{"compound": "Zr3Co2Ir", "space_group": "Cmmm, No. 65", "method": "r2SCAN meta-GGA", "bulk modulus [GPa]": 157}
{"compound": "Rb2MgCl2Br2", "space_group": "I4/mmm", "method": "GGA-PBEsol", "lattice constant a [Å]": 4.995, "lattice constant c [Å]": 16.85, "density [g/cm³]": 3.365, "mean distance to the nearest neighbour [Å]": 2.807}
{"compound": "Ru7B3", "space_group": "P63mc", "method": "r2SCAN meta-GGA", "electron phonon coupling lambda": 0.95, "three lowest branches share of lambda [%]": 11, "superconducting temperature [K]": 12, "superconducting temperature anisotropic [K]": 12, "superconducting temperature by McMillan's formula [K]": 12, "superconducting temperature by Allen and Dynes formula [K]": 13, "experimental value": "electron–phonon coupling constant 0.48 (hexagonal Ru7B3, ceramic, by McMillan's formula, specific heat and Tc), superconducting temperature 2.58 K"}
{"compound": "C15b ZrNi5", "method": "HSEsol", "volume [Å³/atom]": 12.0}
{"compound": "PtPdSi", "space_group": "Amm2, No. 38", "method": "PET-OMAD-S (machine-learned potential)", "shear modulus (Hill average) [GPa]": 47.46, "Young's modulus (Hill average) [GPa]": 132.4, "Poisson's ratio (Hill average)": 0.395, "longitudinal speed of sound in a polycrystal [km/s]": 4.588, "transverse speed of sound in a polycrystal [km/s]": 1.913, "elastic Debye temperature [K]": 266.9}
{"compound": "InSiP3", "space_group": "Pnma, No. 62", "method": "r2SCAN meta-GGA", "energy above hull [meV/atom]": 19, "cohesive energy [eV/atom]": 3.67, "density [g/cm³]": 3.82}
{"compound": "Ni2CuAgN", "space_group": "P4/mmm", "method": "r2SCAN meta-GGA", "reflectance (450 nm) [%]": 40, "reflectance (550 nm) [%]": 47, "reflectance (633 nm) [%]": 43, "reflectance (650 nm) [%]": 42}
{"compound": "Ti2PtBe", "space_group": "Pmmn, No. 59", "method": "r2SCAN meta-GGA", "remark": "the magnetic order is undecided", "largest atomic moment [μB]": 0.63, "magnetisation [T]": 0.00, "size of the spin polarisation at Fermi level [%]": 0.00, "lead of parallel spins over the best other order [meV per magnetic atom]": -3.4}
{"compound": "AlB2-type BaGa2", "system": "(10-11) facet, outermost layer Ga, subsurface Ba", "method": "r2SCAN meta-GGA", "work function [eV]": 2.90}
{"compound": "alpha-quartz germanium(IV) oxide", "system": "+3% biaxial strain in the (0001) plane", "method": "SG4", "static dielectric constant": 6.2, "experimental value": "unstrained GeO2 (P42/mnm): static permittivity 14.5 (single crystal, in the basal plane, infrared reflectance)"}
{"compound": "RbScGaF7", "space_group": "Amm2, No. 38", "system": "+2.4% uniaxial strain along [001], other dimensions held", "method": "HSE06+BSE", "binding energy of the lowest direct exciton [eV]": 1.498, "energy of the lowest bright exciton [eV]": 5.908, "refractive index at 589 nm with excitons": 1.593}
{"compound": "monoclinic tantalum triselenide (10-1) on cubic aluminum antimonide (110)", "method": "r²SCAN+rVV10", "remark": "this method failed a lab check: work of separation", "work of separation [J/m²]": 0.262}
{"compound": "D019 Ti3Ga", "space_group": "P6_3/mmc, No. 194", "method": "PET-OMat-S (machine-learned potential)", "volume [Å³/atom]": 16.4, "experimental value": "volume 16.54 Å³/atom (diffraction)"}
{"compound": "Ti3SBr7", "space_group": "P3m1, No. 156", "method": "r²SCAN+U+rVV10", "mean Bader charge (Ti) [e]": 1.78, "mean Bader charge (S) [e]": -1.05, "mean Bader charge (Br) [e]": -0.61}
{"compound": "Sc3FeC4", "space_group": "Immm, No. 71", "system": "(001) facet, outermost layer Sc, subsurface 2 C", "method": "r2SCAN meta-GGA", "outer atoms move out from slab middle (Sc) [Å]": -0.08}
{"compound": "C12H6N4", "space_group": "P-1, No. 2", "method": "r²SCAN+rVV10", "bulk modulus [GPa]": 17}